| formula | symmetry | system | experiment | functional | remark | result |
|---|---|---|---|---|---|---|
| tetragonal Sr3Sc2O6 | I4/mmm | - | - | r2SCAN meta-GGA | - | wavenumber of the lowest-lying optical phonon at the Brillouin zone centre (negative if imaginary) 68.71 cm-1; average high-frequency dielectric constant 3.735; n_avg (long-wavelength limit, mean over directions) 1.933; optical birefringence (extraordinary minus ordinary) -0.009 |
| tetragonal KCsLiVTe4 | I-4 | - | - | PET-MAD-S 1.6+D3(BJ) (machine-learned potential) | - | wavenumber of the lowest-lying optical phonon at the Brillouin zone centre (negative if imaginary) 32.28 cm-1 |
| Mo4Se5STe2 | P1 | - | - | MACE-MPA-0+D3(BJ) (machine-learned potential) | - | wavenumber of the lowest-lying optical phonon at the Brillouin zone centre (negative if imaginary) 48.17 cm-1 |
| tetragonal Sc2AsSe | P4/mmm | - | - | MACE-MPA-0 (machine-learned potential) | - | wavenumber of the lowest-lying optical phonon at the Brillouin zone centre (negative if imaginary) 88.16 cm-1 |
| tetragonal VNb2W3 | P4/mmm | - | - | DFT (PBEsol) | - | wavenumber of the lowest-lying optical phonon at the Brillouin zone centre (negative if imaginary) 72.03 cm-1 |
| rhombohedral KHBr2 | R-3m | under uniaxial strain of -3.6% in the [1-100] direction, other dimensions fixed | - | DFT (PBEsol) | - | wavenumber of the lowest-lying optical phonon at the Brillouin zone centre (negative if imaginary) 56.21 cm-1 |
| monoclinic Cu2CdIn2Se3S2 | Cm | - | - | r2SCAN meta-GGA | - | wavenumber of the lowest-lying optical phonon at the Brillouin zone centre (negative if imaginary) 36.87 cm-1 |
| monoclinic Fr2Ag3Cl5 | C2/m | - | - | DFT (PBEsol) | - | wavenumber of the lowest-lying optical phonon at the Brillouin zone centre (negative if imaginary) -50.91 cm-1; average high-frequency dielectric constant 3.664; n_avg (long-wavelength limit, mean over directions) 1.914 |
| tetragonal rutile SnO2 | - | +0.75% biaxial strain parallel to (100) | unstrained SnO2 (P42/mnm): thermal conductivity 0.29 W/(cm K), thermal conductivity 98 W/(m K) (along c, 300 K); unstrained SnO2 (rutile, P42/mnm): thermal conductivity 55 W/(m K) (in the basal plane) | DFT (PBEsol) | - | wavenumber of the lowest-lying optical phonon at the Brillouin zone centre (negative if imaginary) 106.7 cm-1; lattice thermal conductivity (κxx + κyy + κzz)/3 at room temperature 36.61 W/(m·K); basal-plane (⊥ c) lattice thermal conductivity at room temperature 31.20 W/(m·K); lattice contribution to the c-axis thermal conductivity at room temperature 47.42 W/(m·K); isotropic average of the lattice thermal conductivity tensor at room temperature in the absence of isotopic disorder 38.48 W/(m·K) |
| orthorhombic CuGaAl2 | Cmcm | - | - | DFT (PBEsol) | - | wavenumber of the lowest-lying optical phonon at the Brillouin zone centre (negative if imaginary) 71.66 cm-1; EPC constant λ 0.663; electron MFP at room temperature 8.424 nm |
| Ti2CuAl9 | P-3m1 | - | - | HSE06 hybrid DFT | - | wavenumber of the lowest-lying optical phonon at the Brillouin zone centre (negative if imaginary) 36.48 cm-1 |
| monoclinic HfSn2PtS8 | C2/m | - | - | r2SCAN meta-GGA | - | wavenumber of the lowest-lying optical phonon at the Brillouin zone centre (negative if imaginary) -36.45 cm-1 |
| SrMgAgSn2 | I-4m2 | - | - | DFT (PBEsol) | - | wavenumber of the lowest-lying optical phonon at the Brillouin zone centre (negative if imaginary) 38.74 cm-1 |
| V3MoN4 | P-6m2 | - | - | HSE06 hybrid DFT | - | wavenumber of the lowest-lying optical phonon at the Brillouin zone centre (negative if imaginary) 268.1 cm-1 |
| Ba10CaLa | I4/mmm | - | - | r2SCAN meta-GGA | - | wavenumber of the lowest-lying optical phonon at the Brillouin zone centre (negative if imaginary) 30.08 cm-1 |
| rhombohedral ordered Ga0.5Al0.5N | R3m | +1% biaxial strain parallel to (0001) | - | r2SCAN meta-GGA | - | wavenumber of the lowest-lying optical phonon at the Brillouin zone centre (negative if imaginary) 188.8 cm-1; lattice thermal conductivity (κxx + κyy + κzz)/3 at room temperature 138.3 W/(m·K); basal-plane (⊥ c) lattice thermal conductivity at room temperature 154.2 W/(m·K); lattice contribution to the c-axis thermal conductivity at room temperature 106.5 W/(m·K); isotropic average of the lattice thermal conductivity tensor at room temperature in the absence of isotopic disorder 148.5 W/(m·K) |
| SrZn2AlSi | Imm2 | - | - | DFT (PBEsol) | - | wavenumber of the lowest-lying optical phonon at the Brillouin zone centre (negative if imaginary) 106.7 cm-1; EPC constant λ 0.227; electron MFP at room temperature 17.29 nm |
| monoclinic Rb2ThCl4IBr | Cm | - | - | DFT (PBEsol) | - | wavenumber of the lowest-lying optical phonon at the Brillouin zone centre (negative if imaginary) 21.10 cm-1; average high-frequency dielectric constant 3.043; n_avg (long-wavelength limit, mean over directions) 1.744 |
| triclinic Li2InAlSeS3 | P1 | - | - | DFT (PBEsol) | - | wavenumber of the lowest-lying optical phonon at the Brillouin zone centre (negative if imaginary) 82.70 cm-1; average high-frequency dielectric constant 5.008; n_avg (long-wavelength limit, mean over directions) 2.238 |
| delafossite AgAlO2 | R-3m | - | - | r2SCAN meta-GGA | - | wavenumber of the lowest-lying optical phonon at the Brillouin zone centre (negative if imaginary) 96.72 cm-1; lattice thermal conductivity (κxx + κyy + κzz)/3 at room temperature 45.77 W/(m·K); basal-plane (⊥ c) lattice thermal conductivity at room temperature 48.48 W/(m·K); lattice contribution to the c-axis thermal conductivity at room temperature 40.34 W/(m·K); isotropic average of the lattice thermal conductivity tensor at room temperature in the absence of isotopic disorder 46.33 W/(m·K) |
| hexagonal CrSn2 | P6_222 | - | - | DFT (PBEsol) | not the ground state | wavenumber of the lowest-lying optical phonon at the Brillouin zone centre (negative if imaginary) 43.55 cm-1 |
| tetragonal MgPt2In | I4/mmm | -1.5% biaxial strain parallel to (001) | - | SevenNet-l3i5 (machine-learned potential) | - | wavenumber of the lowest-lying optical phonon at the Brillouin zone centre (negative if imaginary) 90.70 cm-1 |
| rhombohedral Ga5P3AsSb | R3m | - | - | GFN1-xTB (tight binding) | - | wavenumber of the lowest-lying optical phonon at the Brillouin zone centre (negative if imaginary) 27.30 cm-1 |
| monoclinic Ca2FeCo3Si2P2 | C2 | - | - | r2SCAN meta-GGA | - | wavenumber of the lowest-lying optical phonon at the Brillouin zone centre (negative if imaginary) 174.3 cm-1 |